First-principles data

## cubic VGdF₆ in Fm3̄m
HSE06 results
theoretical VBM–CBM gap: 3.56 eV

## tetragonal BeCu₃ in P4/mmm
r2SCAN results
theoretical VBM–CBM gap: 0.00 eV

## orthorhombic K₂SI₃Br₃ in Fmm2, +1.6% biaxial strain in the (001) plane
PBEsol results
theoretical VBM–CBM gap: 0.38 eV

## trigonal AgPt₂Mg₆ in P3̄m1, (101̄1)-oriented surface, 7.2 Å film
HSE06 results
theoretical VBM–CBM gap: 0.00 eV

## cubic antiperovskite Mg₃NSb
PBEsol results
theoretical VBM–CBM gap: 0.77 eV
experiment: Mg3NSb (Pm-3m): smallest direct gap 1.3 eV (film, 295 K, optical absorption onset)

## orthorhombic VMgF₄ in Cmmm
HSE06 results
theoretical VBM–CBM gap: 4.01 eV

## rhombohedral Sc₆TeO₁₂ in R3̄
GW (G₀W₀@r2SCAN) results
theoretical VBM–CBM gap: 5.99 eV

## Ni3Sn-type La3Al in P63/mmc, (0001) surface, 13.4 Å film
WC results
theoretical VBM–CBM gap: 0.00 eV
experiment: bulk La3Al (P63/mmc): band gap 0 eV (a metal, no gap)

## orthorhombic AgCuTh₂AsPO₂ in Pmm2, 1 + 1 superlattice
OFR2 results
theoretical VBM–CBM gap: 0.00 eV

## LiPb2US5 in Cmc21
HSE06 results
theoretical VBM–CBM gap: 1.60 eV

## B4N2AsP in Pm, at 1.5 GPa
PBEsol results
theoretical VBM–CBM gap: 0.00 eV

## cubic CdCu₇ in Fm3̄m, at 5 GPa
OFR2 results
theoretical VBM–CBM gap: 0.00 eV

## monoclinic CaSr₂Br₆ in C2/m, -0.75% uniaxial strain along [001]
r2SCAN0 results
theoretical VBM–CBM gap: 6.49 eV

## cubic VLi₃Se₄ in P4̄3m
HSE06 results
theoretical VBM–CBM gap: 2.45 eV

## triclinic Ge₄Zn₂O₄Br₃Cl in P1
GW (G₀W₀@HSE06) results
theoretical VBM–CBM gap: 3.91 eV

## ZnGaON in Pmc21
an optimally tuned hybrid with spin-orbit coupling results
theoretical VBM–CBM gap: 2.16 eV

## orthorhombic Cs₂BrClF₈ in Immm
HSE06 results
theoretical VBM–CBM gap: 5.21 eV

## trigonal Mo₂C (molybdenum hemicarbide) in P3̄1m, (101̄0)-oriented surface, 4.5 Å film
r2SCAN results
theoretical VBM–CBM gap: 0.00 eV
experiment: bulk MoC0.5 (alloy, β, hexagonal, P63/mmc): band gap 0 eV (a metal, no gap)

## tetragonal SrO₂ (strontium dioxide) in I4/mmm
HSEsol results
theoretical VBM–CBM gap: 4.34 eV

## orthorhombic B₃N₂As in C222
GFN1-xTB (tight binding) results
theoretical VBM–CBM gap: 3.12 eV

## triclinic P₄Ta₂O₁₁ in P1̄
HSE06 results
theoretical VBM–CBM gap: 3.35 eV

## rock-salt KBr in Fm-3m
HISS results
theoretical VBM–CBM gap: 6.13 eV
experiment: band gap 7.5 eV (NaCl structure, approximate value)

## orthorhombic Mn₂LaSi₂ in Imma
r2SCAN results
theoretical VBM–CBM gap: 0.00 eV

## monoclinic RuCaF₅ in C2/c
HSE06 results
theoretical VBM–CBM gap: 2.67 eV